NaTl3Cu4Te2O12 (space group C2/m, monoclinic), T/K = 300 by DFT (r2SCAN) => median speed (heat carriers along the worst direction) 0.74 km/s, median lifetime (heat carriers along the worst direction) 1.2 ps
Sc3O4At (space group P4/mmm) by DFT-PBEsol => mean electron effective mass 0.72 m_e
Sr3Ta6Si4O26 (space group P-62m, hexagonal) by DFT (r2SCAN) => volume 13.5 Å³/atom; vs expt.: volume 13.47 Å³/atom (diffraction)
Ac2CuOsO8 (space group P-1, triclinic) by DFT (r2SCAN) => electron density of states mass 5.9 m_e, effective density of conduction states at 300 K 3.6e+20 per cm³, distance to the next conduction band of its spin 0.05 eV, hole mass 1.7 m_e, hole density of states mass 2.2 m_e, effective density of valence states at 300 K 8.4e+19 per cm³
La4Pt3Au5 (space group Pm, monoclinic) by DFT (r2SCAN) => mean Bader charge (La) 1.64 e, mean Bader charge (Pt) -1.07 e, mean Bader charge (Au) -0.67 e
RhBi3 (space group Pnma) by r2SCAN+rVV10 => formation energy -0.13 eV/atom
Rb4Th2(P2Se6)3 (space group P-1, triclinic), arsenic substitutional on selenium (As_Se), most favourable growth environment for this defect, position 2i, (x, y, z) = (0.11, 0.27, 0.83) by r2SCAN+rVV10 with HSE06 band edges => formation energy with Fermi level at valence band top (charge +1) 0.41 eV, formation energy with Fermi level at valence band top (charge 0) 1.24 eV, formation energy with Fermi level at valence band top (charge -1) 2.26 eV
AlTa7N8 (space group Fm-3m, cubic) by DFT (r2SCAN) => plasma frequency 6.00 eV, rms Fermi velocity 5.75 ×10⁵ m/s, resistivity times mean free path 8.51 ×10⁻¹⁶ Ω m²
Na4HgP2 (space group R-3m, rhombohedral) by r2SCAN+rVV10 and r2SCAN => electron Frohlich coupling 1.55, electron polaron binding 47 meV, hole Frohlich coupling 1.97, hole polaron binding 59 meV, mean longitudinal polar phonon 29 meV
NixMg1−xTiO3 (x = 0.25) (space group R-3, rhombohedral), random solid solution by r2SCAN+U => density 4.18 g/cm³, volume above Vegard's law 0.0 %
Yb2Au2Pb (space group P4/mbm) by DFT (r2SCAN) (remark: metallic, and in good metals electrons carry most of the heat) => bulk over shear modulus 2.52, longitudinal sound speed 2.79 km/s, transverse sound speed 1.42 km/s, mean sound speed 1.59 km/s, Debye temperature 164 K, minimum lattice thermal conductivity 0.38 W/(m K)
Mn3Co2RuAs3 (space group Amm2, orthorhombic), Mössbauer hyperfine parameters of 99Ru by DFT (r2SCAN) => isomer shift against Ru metal (Ru) -0.54 mm/s, quadrupole coupling (Ru) 0.09 mm/s, field gradient Vzz (Ru) 1.17 ×10²¹ V/m², field gradient's asymmetry (Ru) 0.31